When 2H-tungsten(IV) telluride (temperature: 600 K) is calculated with r2SCAN+rVV10, the phonon thermal conductivity is 8.8 W m⁻¹ K⁻¹, the isotopically pure lattice thermal conductivity is 8.9 W m⁻¹ K⁻¹, the lattice thermal conductivity κ$_L$ for 100 nm grains is 5.4 W m⁻¹ K⁻¹, the thermal diffusivity due to phonons is 5.5 mm²/s, the heat capacity at constant volume (C$_v$) is 1.59 MJ/(m³ K) and the C$_v$-weighted anharmonic phonon linewidth as % of frequency is 0.75. We ran r2SCAN shifted to the HSE06 gap on trimagnesium dinitride (Mg$_3$N$_2$) (R$\bar{3}$c) and found that its n$_∞$ is 2.24, its ε$_∞$ is 5.02, its refractive index at a wavelength of 589 nm is 2.40, its birefringence Δn at long wavelengths is 0.144, its birefringence value (Δn) at λ = 589 nm is 0.248 and its direct absorption edge (α = 1 μm⁻¹) is 2.37 eV. Experiment gives Mg3N2 (Ia-3) a refractive index of 2.3 (film, at 886 nm, spectroscopic ellipsometry). When Sc$_5$As$_2$Te$_2$ (Cmce) is calculated with DFT-r2SCAN, the C44 is 41.6 GPa, the C55 is 42.9 GPa and the C66 is 29.7 GPa. When terbium oxysulfide (Tb$_2$O$_2$S) (P$\bar{3}$m1) is calculated with DFT-r2SCAN, the Tb RMS displacement per axis at 298 K is 0.062 angstrom, the O RMS displacement per axis at 298 K is 0.073 angstrom and the S RMS displacement per axis at 298 K is 0.073 angstrom. We ran DFT-r2SCAN on Y$_6$GeS$_5$ (C2/m) and found that its C46 is 26.8 GPa. When an AlAs(110) (F$\bar{4}$3m)/La$_2$O$_3$(110) (Ia$\bar{3}$) heterostructure is calculated with r2SCAN+rVV10 with HSE06 band edges, the barrier height for holes going from AlAs to La$_2$O$_3$ is 2.67 eV and the barrier height for electrons going from La$_2$O$_3$ to AlAs is -0.26 eV. When a ZnO$_2$H$_2$(001) (P2$_1$2$_1$2$_1$)/SrWO$_4$(101) (I4$_1$/a) heterostructure is calculated with r2SCAN+rVV10 with HSE06 band edges, the barrier height for holes going from ZnO$_2$H$_2$ to SrWO$_4$ is 0.06 eV and the barrier height for electrons going from SrWO$_4$ to ZnO$_2$H$_2$ is -0.97 eV. When YFe2Al2C (P4/mmm) is calculated with DFT-r2SCAN, the magnetic moment is 0.00 μB per atom. When LaAsOSe$_2$ (P4/nmm) is calculated with r2SCAN+rVV10, the single-layer strain on separation from the parent crystal is -0.2 %, the bulk interlayer spacing is 14.08 angstrom and the shortest distance between atoms in adjacent layers is 3.30 angstrom. We ran DFT-HSE06 on Ti9SnO20 (C2/m) and found that its ε$_∞$ is 5.72, its refractive index n is 2.39, its optical birefringence is 0.209, its below-bandgap Fresnel reflectance is 0.168 and its electronic polarizability α$_e$ is 46.4 Å³ per formula unit. We ran DFT-r2SCAN on TiPd2Pt (Amm2) and found that its color coordinate L* is 83, its a* is 1, its b* (CIELAB color) is -1 and its C* (CIELAB color) is 2. We ran DFT-r2SCAN on cubic Laves phase Cr$_2$Ta and found that its C11 is 350 GPa, its C12 is 215 GPa and its C44 is 96.2 GPa. We ran DFT-r2SCAN on AuIrBa$_2$Ge (P4/nmm) and found that its Fermi-level density of states g(E$_F$) in the presence of SOC is 0.66 per eV per atom. When MgHfCuAu (F-43m) is calculated with DFT-r2SCAN, the Fermi-level DOS projected onto Hf 5d orbitals (per eV per Hf atom) is 1.03, the Fermi-level DOS projected onto Cu 3d orbitals (per eV per Cu atom) is 0.14 and the Fermi-level DOS projected onto Au 5d orbitals (per eV per Au atom) is 0.089. We ran DFT-r2SCAN on Zn$_3$Pd$_2$Rh (P4/mmm) and found that its bulk elastic modulus is 172 GPa. When Al on B's site next to C on B's site in h-BN (P63/mmc) is calculated with DFT-HSE06 (remark: some electrons of Al_B–C_B(-2) may be the host's own; the host may rearrange around Al_B–C_B(-2); some electrons of Al_B(-2) may be the host's own), the binding energy for $\mathrm{Al_{B}}$′′ + $\mathrm{C_{B}}^{×}$ -> ($\mathrm{Al_{B}}$-$\mathrm{C_{B}}$)′′ (isolated defects minus complex) is 0.28 eV.